CsCl-type LaAg / PBE / crystallographic density Dx: 7.29 g/cm³ / energy above the lowest-energy combination of other phases: 9 meV/atom / cohesive energy: 3.65 eV atom⁻¹ / D(EF): 1.03 per eV per atom
Ra3As2S8 (space group P2_1/c) / r2SCAN+rVV10 / net spin moment: 0.00 μ_B/atom
Ga(NH3)F3 (space group Aem2) / r2SCAN+rVV10 / crystallographic density Dx: 3.40 g/cm³ / energy above the lowest-energy combination of other phases: -16 meV/atom / cohesive energy: 3.93 eV atom⁻¹
FeSi-type ruthenium monosilicide / PET-OMAD-S (machine-learned potential) / GH: 90.71 GPa / Young's modulus (Voigt–Reuss–Hill average): 236.9 GPa / c11: 285.0 GPa / c12: 162.4 GPa / c44: 117.9 GPa / Poisson's ratio (Voigt–Reuss–Hill average): 0.306
rutile-type zinc(II) fluoride, under an applied pressure of 12 GPa / LDA / V/N: 10.3 A^3/atom [measured: ZnF2 (P42/mnm) at ambient pressure: volume 11.55 Å³/atom (diffraction)]
In2AlP2Sb (space group I-4m2) / PBEsol / hole effective mass (harmonic mean over directions): 0.117 m0 / GH: 28.47 GPa / Young's modulus (Voigt–Reuss–Hill average): 74.12 GPa / c11: 112.4 GPa / c12: 30.47 GPa
beta-magnesium dihydride (space group Pa-3) / r2SCAN / crystallographic density Dx: 1.59 g/cm³ / energy above the lowest-energy combination of other phases: 37 meV/atom / cohesive energy: 2.36 eV atom⁻¹ [measured: MgH2 (P42/mnm): density 1.44 g/cm³, cohesive energy 658.3 kJ/mol, or 2.274 eV per atom (enthalpy of atomisation at 298 K)]
Ga2ScN3 (space group I-4m2) / optB88-vdW / V/N: 12.8 A^3/atom
Li3Mg2Ti2B2 (space group P-6m2) / r2SCAN / V/N: 16.5 A^3/atom
Nb2ZrTiN4 (space group P4mm) / r2SCAN+SOC / electronic density of states near the Fermi level (within about 0.2 eV): 0.418 states/eV per atom
titanium(III) nitride / r2SCAN / lowest plasma energy Ep over electric-field directions: 7.85 eV / solar absorptance αs (flat surface): 23 % / localized surface plasmon resonance quality factor −ε1/ε2 at 633 nm: 3.90 / reflectance (633 nm): 86 % / visible light transmittance of a film 10 nm thick: 72 % / absolute reflectance anisotropy between polarizations at 633 nm: 0 points
K2Cu2MnCdS4 (space group P-4m2), (1,1) superlattice / PBEsol / V/N: 20.6 A^3/atom